First-principles data

Formula & Space group & System & Method & Remark & Result & experiment \\
\hline
NiPt$_{9}$Al$_{2}$ & P4/mmm, #123 & - & r2SCAN + spin-orbit coupling & - & μ₀M_spin 0.13 T & - \\
Ca$_{2}$LaFe$_{2}$GaO$_{8}$ & Pm, #6 & - & HSE06 & - & calculated VBM–CBM gap 3.48 eV & - \\
HfPd$_{3}$ & Pm$\bar{3}$m, #221 & - & PET-OMat-S (machine-learned potential) & - & V/N 16.1 A^3/atom & HfPd3 (P63/mmc): volume = 15.57 Å³/atom (diffraction) \\
amorphous Y2O3 & - & Zn on Y's site, mean over sites & HSE06 & this method missed its lab check; a learned potential made the glass; only 1 of 6 sites gave a value & vertical charge transition level above the VBM, charge -1 to 0 -0.09 eV; unrelaxed charge transition level, energy below E$_{CBM}$, -1 → 0 in the -1 geometry 5.50 eV & - \\
Pt$_{8}$Au & Immm, #71 & - & r2SCAN & - & D(E$_{F}$) 1.52 per eV per atom & - \\
ordered Ga$_{0.25}$Al$_{0.75}$As$_{0.5}$P$_{0.25}$Sb$_{0.25}$ & Pm, #6 & - & PBEsol & - & wavenumber of the lowest-lying optical phonon at the Brillouin zone centre (negative if imaginary) 49.84 1/cm & - \\
ordered GaP$_{0.5}$As$_{0.25}$Sb$_{0.25}$ & P3m1, #156 & in the unit cell of Al$_{4}$P$_{2}$AsSb & PET-OMat-S (machine-learned potential) & - & wavenumber of the lowest-lying optical phonon at the Brillouin zone centre (negative if imaginary) 36.29 1/cm & - \\
NaTlZrF$_{6}$ & P$\bar{3}$1c, #163 & - & r2SCAN & - & V$_{zz}$(Zr) 2.37 ×10²¹ V/m²; electric field gradient asymmetry η at the zirconium nucleus 0.00; size of the Zr NMR quadrupolar coupling C$_{Q}$ 10.1 MHz; highest zero-field quadrupole resonance frequency of the Zr nuclei 3.03 MHz; V$_{zz}$(F) 2.32 ×10²¹ V/m²; electric field gradient asymmetry η at the fluorine nucleus 0.24 & - \\